Heat capacity at 300 K: theory against experiment

rhombohedral Sb2Te3 (R-3m). In the lab it is 120 J/(mol K) (heat capacity), 128.7 J/(mol K) (heat capacity, 298.15 K) and 30.767 cal/(mol K) (heat capacity, 298 K). Calculations give 124.5 J/(K mol Sb2Te3) with r²SCAN+rVV10, quasi-harmonic to first order, at constant pressure, with the electrons' part, if any and 124.5 J/(K mol Sb2Te3) with r²SCAN+rVV10.

zinc-blende GaP. Measurements give 43.8 J/(mol K) (heat capacity, cubic), 43.2 J/(mol K) (heat capacity, 300 K) and 44.1 J/(mol K) (heat capacity, zincblende, 298.15 K). Calculations give 43.5 J/(K mol GaP) with r2SCAN meta-GGA, 43.8 J/(K mol GaP) with PBEsol, quasi-harmonic to first order, at constant pressure, 43.76 J/(K mol GaP) with DFT (PBEsol), 43.4 J/(K mol GaP) with a learned potential, quasi-harmonic to first order, at constant pressure, without any electrons' part, on a structure that the potential relaxed and DFT didn't and 43.5 J/(K mol GaP) with DFT-LDA.

MgO (Fm-3m). Experiment gives 37.15 J/(mol K) (heat capacity, single crystal, 298 K, macrocrystal), 37.4 J/(mol K) (heat capacity, 300 K, handbook value) and 35.4 J/(mol K) (heat capacity, cubic). Calculations give 37 J/(K mol MgO) with DFT-LDA, 37.7 J/(K mol MgO) with DFT (PBEsol), 36.84 J/(K mol MgO) with r2SCAN meta-GGA, 37.6 J/(K mol MgO) with r²SCAN, quasi-harmonic to first order, at constant pressure, with the electrons' part, if any and 38.48 J/(K mol MgO) with DFT (PBE).

1T-PtS2. Measurements give 66.9 J/(mol K) (heat capacity, 298 K) and 66.15 J/(mol K) (heat capacity, 301.95 K). Calculations give 65.7 J/(K mol PtS2) with r²SCAN+rVV10.